Ba₂InO₃Cl (P4/nmm); r²SCAN; size of the Cl NMR quadrupolar coupling C_Q 2.67 MHz; highest zero-field quadrupole resonance frequency of the Cl nuclei 1.33 MHz
calcite-type FeBO₃ (R3̄c); r2SCAN+U; compression modulus 196 GPa [measured: bulk modulus 200.1 GPa (rhombohedral calcite-type, low-pressure high-spin, single crystal, 298 K, single-crystal XRD)]
Pd₂Cu₃Au₃ (Immm); r²SCAN; ε″ (interband, 3 eV) 9.2; ε″ (interband, 5 eV) 4.7
CoFeAlO₄ (P4₁); r2SCAN+U shifted to the HSE06 gap; ordinary-ray index of refraction at a wavelength of 589 nm 2.14; refractive index along the c axis at 589 nm 2.12